First-principles data

r²SCAN run on LaSmSiO₅ in C2/m finished: atomic volume = 13.8 Å³ per atom
rMS-RPBEl run on Ba₄AsSe₃ in Pm3̄m finished: atomic volume = 37.9 Å³ per atom
HSEsol run on barium strontium cadmium arsenide (BaSrCdAs₂) in Cmc2₁, -3% biaxial strain in the (001) plane finished: atomic volume = 28.7 Å³ per atom
r²SCAN run on Ag₂SnSeTe₂ in Cmc2₁ finished: atomic volume = 31.6 Å³ per atom
EAM (force field) run on Ti₃Au intermetallic in P4/mmm (remark: doubtful: it relaxed to a cell whose proportions differ from the given one's by over 8%) finished: atomic volume = 18.0 Å³ per atom; vs lab value: Ti3Au (Pm-3m): volume = 17.83 Å³/atom (diffraction)
AM05 run on RbPH in P1 finished: atomic volume = 29.1 Å³ per atom
r²SCAN+D4 run on HfXe₁₅N₁₆H₁₆O₄₈F₃₂ in Cm finished: atomic volume = 14.6 Å³ per atom
r²SCAN run on CsK₄BaMg₈Ga₈(NO)F₄₈·2H₂O in P1 finished: atomic volume = 13.9 Å³ per atom
GGA-PBEsol run on GaAl₅N₅Sb in P3m1 finished: atomic volume = 12.8 Å³ per atom
PBE0 run on BaGa₂Si₂O₈ in C2/c finished: atomic volume = 14.9 Å³ per atom; vs lab value: volume = 14.66 Å³/atom (diffraction)
BEEF-vdW run on BiTeSe₃ in P2₁/m, at 1.5 GPa finished: atomic volume = 31.5 Å³ per atom
r²SCAN run on gadolinium silver silicide (GdAg₂Si₂) in I4/mmm finished: atomic volume = 18.6 Å³ per atom
r²SCAN run on Ca₂PtGa intermetallic in P2₁/m finished: atomic volume = 24.9 Å³ per atom
SCAN+rVV10 run on barium strontium tin oxide (Ba₂SrSnO) in P4/mmm finished: atomic volume = 30.4 Å³ per atom
r²SCAN run on zircon-type thorium germanate finished: atomic volume = 14.4 Å³ per atom; vs lab value: volume = 14.24 Å³/atom (diffraction)
r²SCAN run on Zn2Al in Fm-3m finished: atomic volume = 17.6 Å³ per atom